Nowotny–Juza LiCdAs by r²SCAN+rVV10 -> V/N 20.3 Å³ per atom
rutile GeO2 (P42/mnm) by GGA-PBE -> V/N 9.8 Å³ per atom; vs measured: volume 9.21 Å³/atom (diffraction)
monoclinic indium niobate by r²SCAN+rVV10 -> V/N 12.0 Å³ per atom; vs measured: volume 11.96 Å³/atom (diffraction)
PbSn(CN$_2$)$_2$ (Pmc2$_1$) by r²SCAN+rVV10 -> V/N 15.2 Å³ per atom
CaMg$_2$Bi$_2$ (P$\bar{3}$m1), under 4 GPa pressure by PET-OMAD-S (machine-learned potential) -> V/N 26.9 Å³ per atom; vs measured: CaMg2Bi2 (P-3m1) at ambient pressure: volume 29.76 Å³/atom (diffraction)
RbHTe (P63mc) by r²SCAN -> V/N 37.6 Å³ per atom
pyrite-type rhodium dioxide by r²SCAN -> V/N 9.5 Å³ per atom
HgCdS$_2$ (P3m1) by PET-MAD-S 1.6 (machine-learned potential) -> V/N 25.8 Å³ per atom
ThAgAu2 (P63/mmc) by r²SCAN -> V/N 22.2 Å³ per atom
CsAuCl$_3$ (P$\bar{4}$2$_1$c) by r²SCAN+rVV10 -> V/N 34.2 Å³ per atom; vs measured: CsAuCl3 (Fm-3m): volume 28.61 Å³/atom (diffraction)
TlAgZrTe$_3$ (Cmc2$_1$) by r²SCAN -> V/N 30.4 Å³ per atom
Ag$_2$BeSiS$_4$ (I$\bar{4}$) by r²SCANh -> V/N 19.1 Å³ per atom
NaIn$_2$ (Fd$\bar{3}$m) by revPBE+D3(BJ) -> V/N 26.9 Å³ per atom
Pt$_3$Al$_4$ (P4/mmm) by r²SCAN -> V/N 15.6 Å³ per atom
Gd2LuFeO6 (P21/c) by r²SCAN -> V/N 12.6 Å³ per atom
InBPSb (R3m), +3% biaxial strain in the (0001) plane by r²SCAN+rVV10 -> V/N 22.8 Å³ per atom